First-principles data

Cr2ZnO4 in Fd-3m, No. 227, geometry optimized at the r²SCAN+U level by PBEsol (remark: on the structure from r²SCAN+U, of the electrons alone, at long wavelengths) => refractive index n 2.52, birefringence 0.000
scheelite-type WBaO4 by r2SCANh (remark: of the electrons alone, at long wavelengths) => refractive index n 1.78, birefringence 0.00121 [lab value: refractive index 1.84]